Compound  Space group  System  Functional  Remark  Result  experiment
rhombohedral Sr<sub>6</sub>Ca<sub>2</sub>N<sub>4</sub>Se  R3m  +1.6% biaxial strain in the (0001) plane, other dimensions held  HSE  -  calculated E<sub>g</sub>^dir 0.798 eV; energy relative to the unstrained structure 4.012 meV/atom; mean in-plane normal stress in the tension-positive convention 1.460 GPa  -
olivine-type Li<sub>2</sub>ZnCl<sub>4</sub>  -  -  r²SCAN  -  DOS effective mass m<sub>d</sub>* of the conduction band 0.57 m₀; N<sub>c</sub> at 300 K 1.1e+19 cm⁻³; splitting between the lowest and second-lowest conduction bands 0.48 eV; hole effective mass m<sub>h</sub>* 3.1 m₀; hole DOS effective mass 4.1 m₀; valence band effective density of states N<sub>v</sub> at 300 K 2.1e+20 cm⁻³  -
orthorhombic DyPdGa<sub>2</sub>  Cmcm  -  r²SCAN  -  worst-axis resistivity scaling figure of merit ρ<sub>0</sub> × λ 17.0 ×10⁻¹⁶ Ω m²  -
tetragonal LaFe<sub>4</sub>Al<sub>8</sub>  I4/mmm  -  r²SCAN  -  vibrational free energy at 50 K 44 meV/atom; vibrational free energy at 100 K 42 meV/atom; vibrational free energy at 200 K 31 meV/atom; vibrational free energy at 298 K 10 meV/atom; vibrational free energy at 600 K -96 meV/atom; vibrational free energy at 1000 K -294 meV/atom  -
Fm-3m TiN(100) on I-42d ZnGeP2(110)  -  -  r²SCAN+rVV10  this method failed a lab check: work of separation  interface separation energy 1.06 J/m²  -
NbFeCoIr  Pmmm  -  r²SCAN  -  electric field gradient V<sub>zz</sub> at Co 3.69 ×10²¹ V/m²; size of the Co NMR quadrupolar coupling C<sub>Q</sub> 37.4 MHz; highest Co NQR frequency 8.02 MHz  -
ZnTiO3  R-3  R-3 order with 38% unlike pairs  HSE  -  calculated energy band gap 4.1 eV  ZnTiO3 (rhombohedral, R-3): optical gap 3.28 eV (direct Tauc plot, phase assigned within multiphase powder, diffuse reflectance Tauc plot)
RhSn  P6/mmm  -  r²SCAN  -  N(E<sub>F</sub>) 0.27 per eV per atom  -
Ca4TiTa3N8  R-3m  -  r²SCAN  -  3d-projected local density of states at the Fermi level per eV per calcium atom 0.17; 3d-projected local density of states at the Fermi level per eV per titanium atom 1.02; 5d-projected local density of states at the Fermi level per eV per tantalum atom 0.65; 2p-projected local density of states at the Fermi level per eV per nitrogen atom 0.11  -
In0.3125Ga0.6875P/Ge on GaAs(110)  -  -  HSE06 + spin-orbit coupling  this method failed a lab check: barrier for electrons  conduction band step from In<sub>0.3125</sub>Ga<sub>0.6875</sub>P to Ge -0.248 eV  -
AgAuF6  R-3  -  r²SCAN + spin-orbit coupling  The undoped crystal's own electrons and holes change the coefficient by 10 μV/K or more up to 10¹⁸ per cm³ at 600 K and up to 10¹⁹ at 900 K, and the second set's often at heavier doping and lower temperature too. Those values hang on the gap, and on giving electrons and holes the same relaxation time. r2SCAN usually makes a gap too narrow. HSE06 gives these bands a gap of 1.39 eV  n<sub>i</sub> at 600 K 3.2e+17 cm⁻³; n<sub>i</sub> at 900 K 7.7e+18 cm⁻³  -
monoclinic Fe<sub>3</sub>OF<sub>5</sub>  C2/m  -  r²SCAN+U  -  1D u<sub>rms</sub>(Fe) at 0 K 0.042 Å; 1D u<sub>rms</sub>(O) at 0 K 0.058 Å; 1D u<sub>rms</sub>(F) at 0 K 0.063 Å  -
tetragonal Ni<sub>9</sub>InGe<sub>2</sub>  P4/mmm  -  r²SCAN  -  saturation magnetic polarisation J<sub>s</sub> 0.12 T; degree of spin polarisation at the Fermi energy -72 %  -
orthorhombic Zr<sub>3</sub>SbN  Cmcm  -  r²SCAN  -  N(E<sub>F</sub>) with SOC 0.40 per eV per atom  -
monoclinic K<sub>3</sub>AlO<sub>3</sub>  C2/m  neutral K monovacancy (site 2 of 3), 28-atom cell  r²SCAN  -  net magnetic moment of the simulation cell (spin only) 1 μB; max. atomic spin moment m<sub>s</sub> 0.175 μB  -
monoclinic Pd<sub>2</sub>Au<sub>5</sub>Zn<sub>5</sub>  C2/m  -  r²SCAN  -  N(E<sub>F</sub>) with SOC 0.31 per eV per atom  -
trigonal ordered Sr<sub>0.5</sub>Ca<sub>0.5</sub>GaAl  P-3m1  -  r²SCAN  -  minimum gallium–aluminum bond distance d<sub>min</sub> 2.53 Å; minimum calcium–gallium bond distance d<sub>min</sub> 3.31 Å; minimum strontium–aluminum bond distance d<sub>min</sub> 3.48 Å  -
tetragonal LaGdOs<sub>2</sub>P<sub>2</sub>O<sub>2</sub>  P4mm  -  r²SCAN  -  5d-projected local density of states at the Fermi level per eV per lanthanum atom 0.066; 4f-projected local density of states at the Fermi level per eV per lanthanum atom 0.013; 5d-projected local density of states at the Fermi level per eV per gadolinium atom 0.071; 4f-projected local density of states at the Fermi level per eV per gadolinium atom 0.007; 5d-projected local density of states at the Fermi level per eV per osmium atom 0.50; 3p-projected local density of states at the Fermi level per eV per phosphorus atom 0.10  -
triclinic NiVF<sub>6</sub>  P-1  -  r²SCAN+U  -  1D u<sub>rms</sub>(Ni) at 0 K 0.041 Å; 1D u<sub>rms</sub>(V) at 0 K 0.038 Å; 1D u<sub>rms</sub>(F) at 0 K 0.063 Å  -
tetragonal Cu<sub>5</sub>InP  P4/mmm  -  r²SCAN  -  B<sub>0</sub> 128 GPa  -
rhombohedral ordered In<sub>0.4</sub>Ga<sub>0.6</sub>P<sub>0.2</sub>As<sub>0.8</sub>  R3m  -  PET-MAD-S 1.6 (machine-learned potential)  without LO-TO splitting  maximum zone-center phonon frequency (no LO-TO splitting) 350 1/cm  -
tetragonal Ba<sub>8</sub>Zr<sub>3</sub>Sb<sub>4</sub>O<sub>24</sub>  I4/mmm  -  r²SCAN  -  in-plane (ab) hole effective mass 2.0 m₀; effective mass of holes in the c direction 34 m₀  -
rhombohedral Ca<sub>2</sub>Zn<sub>3</sub>Se<sub>5</sub>  R3m  -  LDA  -  calculated energy band gap 1.5 eV  -
V<sub>3</sub>Si/InGaAs<sub>2</sub>(110) metal-semiconductor junction  -  -  r²SCAN with HSE06 band edges  this method failed a lab check: a barrier's change between two contacts on one III–V crystal; this method failed a lab check: a barrier's change between two nitrides or other such compounds on Si or Ge  electron Schottky barrier -0.14 eV; hole Schottky barrier 0.66 eV  -
monoclinic ordered In<sub>0.5</sub>Al<sub>0.25</sub>Ga<sub>0.25</sub>P<sub>0.5</sub>Sb<sub>0.5</sub>  Pm  -  GGA-PBEsol  -  lowest Γ-point phonon frequency excluding acoustic modes (imaginary reported as negative) 43.05 1/cm  -
tetragonal Sr<sub>4</sub>SbAsO  I4mm  As monovacancy  r²SCAN+rVV10 with HSE06 band edges  -  photoluminescence linewidth at 300 K for recombination of a conduction-band electron with the defect in charge state +2 0.34 eV  -
YCoAl2  Cmcm  -  r²SCAN  -  rms displacement of Y along the a axis at 298 K 0.091 Å; rms displacement of Y along the b axis at 298 K 0.076 Å; rms displacement of Y along c at 298 K 0.080 Å; rms displacement of Co along the a axis at 298 K 0.072 Å; rms displacement of Co along the b axis at 298 K 0.087 Å; rms displacement of Co along c at 298 K 0.072 Å  -
orthorhombic VWGeSi<sub>3</sub>  Amm2  (010) surface, 6.8 Å film  GGA-PBEsol  -  net spin moment 0.1 Bohr magnetons per atom  -
monoclinic Ru<sub>2</sub>CuAl<sub>6</sub>  C2/m  C2/m order  r²SCAN+SOC  -  formation energy from the elements -0.3 eV atom⁻¹  -
Sr2MoO5  P4mm  -  r²SCAN  -  volume 16 Å³ per atom  -
C6H11NO5  P1  -  PET-OMAD-S+D3(BJ) (machine-learned potential)  -  volume 8 Å³ per atom  volume 8.15 Å³/atom (150 K, diffraction)
orthorhombic AgPtAsS<sub>2</sub>  Cmc2<sub>1</sub>  electrons as charge carriers  HSE06 + spin-orbit coupling  -  S at carrier concentration 1e+18 cm⁻³ and T = 300 K -426 μV K⁻¹; S at carrier concentration 1e+19 cm⁻³ and T = 300 K -239 μV K⁻¹; S at carrier concentration 1e+20 cm⁻³ and T = 300 K -111 μV K⁻¹; S at carrier concentration 1e+21 cm⁻³ and T = 300 K -50 μV K⁻¹  -